DFT results

[r2SCAN+U fit to orders, Monte Carlo] MnPd2F6 (space group P-31m), transition: Curie: Curie temperature from energy mapping = 381 K
[r2SCAN+U fit to orders, Monte Carlo] CoFe4GaO8 (space group P2/m), transition: Curie: Curie temperature from energy mapping = 196 K
[r2SCAN+U fit to orders, Monte Carlo] Fe3CrO6 (space group R3), transition: Curie: Curie temperature from energy mapping = 619 K
[r2SCAN+rVV10 fit to orders, Monte Carlo] ilmenite-type NiMnO3, transition: Curie: Curie temperature from energy mapping = 425 K; vs measured: Curie temperature 437 K